First-principles data

When the (10-10) face of Y₁₀NiAl₃ (P6₃/mmc) (top layer half a plane of Y, then Y) is calculated with DFT-r2SCAN, the work function Φ is 2.98 eV.
We ran r²SCAN+rVV10 on Bi₂CrSe₄Cl (C2/m) and found that its mean atoms-in-molecules (AIM) charge on Bi is 1.23 e, its mean atoms-in-molecules (AIM) charge on Cr is 1.27 e, its mean atoms-in-molecules (AIM) charge on Se is -0.75 e and its mean atoms-in-molecules (AIM) charge on Cl is -0.71 e.
We ran DFT-r2SCAN on YCuAuIn (F-43m) and found that its ε″ (interband, 3 eV) is 8.6 and its ε″ (interband, 5 eV) is 8.0.
When Tl₃Ni₂CoF₉ (P-3m1) is calculated with DFT-HSE06, the largest sphere-integrated Co moment magnitude is 2.66 Bohr magnetons and the largest sphere-integrated Ni moment magnitude is 1.76 Bohr magnetons.
When CaAgCuSi₂ (I-4m2) (at p = 1.5 GPa) is calculated with DFT-PBEsol, the wavenumber of the lowest-lying optical phonon at the Brillouin zone centre (negative if imaginary) is 109.6 cm^-1.
When the ScGe/Si(111) metal-semiconductor junction is calculated with DFT-r2SCAN, the areal energy density of the interface is 0.64 J/m².
When the (011) face of NaTl (Cmcm) is calculated with r²SCAN+rVV10, the surface formation energy is 0.41 J/m².
We ran DFT-r2SCAN on SrPt₂B₂C (I4/mmm) and found that its unscreened plasma energy of the conduction electrons is 3.69 eV, its lowest bare plasma energy over all polarisations is 3.53 eV, its lowest plasmon frequency is 17.08 eV, its absorptance averaged over the solar spectrum in the opaque limit is 51 %, its fraction of daylight transmitted by a 10-nm-thick film is 26 % and its hyperbolic bandwidth is 0.00 eV.
When the neutral Co_{Ge} defect in Co₈Ge₃Si₅ (R3) (64-atom host supercell) is calculated with DFT-r2SCAN (remark: doubtful: the result may have an error that comes from the set-up or the analysis), the average outward breathing displacement of the defect's nearest neighbours is -0.019 angstrom.
When Cs2NaLi2I5 (C2/m) is calculated with r²SCAN+rVV10, the effective hole mass along a direction tilted 8° from the c axis is 0.67 mₑ, the mh* along b is 3.6 mₑ and the effective mass of holes at 8° to the bc-plane normal is 3.7 mₑ.
When holes in GeSeS (P2₁/c) is calculated with r²SCAN + SOC, the Seebeck coefficient (1e+18 cm⁻³ doping, 600 K) is 739 uV/K, the Seebeck coefficient (1e+19 cm⁻³ doping, 600 K) is 542 uV/K, the Seebeck coefficient (1e+20 cm⁻³ doping, 600 K) is 349 uV/K and the Seebeck coefficient (1e+21 cm⁻³ doping, 600 K) is 174 uV/K.
When Cs₂Ni₃S₄ (P6₃/mmc) is calculated with r²SCAN+rVV10 (remark: without LO-TO splitting), the ω_max(Γ) is 381 cm^-1.
When AlAs0.5625P0.4375/In0.625Al0.25Ga0.125P on GaAs0.9375P0.0625(001) is calculated with HSE06 + SOC, the electron barrier from the first layer into the second layer is 0.325 eV, the hole barrier from the first layer into the second layer is -0.155 eV, the computed energy gap of the first layer is 1.938 eV and the computed energy gap of the second layer is 2.109 eV.
We ran r²SCAN+rVV10 on CsBaSbSe4 (P21/m) and found that its Vzz(Cs) is -4.43 ×10²¹ V/m², its asymmetry parameter of the electric field gradient at Cs is 0.98, its size of the Cs NMR quadrupolar coupling CQ is 0.367 MHz, its frequency of the uppermost Cs NQR line is 0.070 MHz, its Vzz(Ba) is -5.48 ×10²¹ V/m² and its asymmetry parameter of the electric field gradient at Ba is 0.45.
We ran DFT-HSE06 on La₃Y₂ScO₉ (P3m1) and found that its lattice parameter a is 3.759 angstrom, its unit-cell edge length c is 17.74 angstrom, its ρ is 5.993 g/cm^3 and its ⟨dNN⟩ is 2.294 angstrom.
When 1T-PtSe2 (P-3m1) (+1.5% biaxial strain in the (0001) plane) is calculated with rev-vdW-DF2, the volume per atom is 20.7 Å3/atom. Experimentally, unstrained PtSe2 (P-3m1) has a volume of 20.18 Å³/atom (diffraction).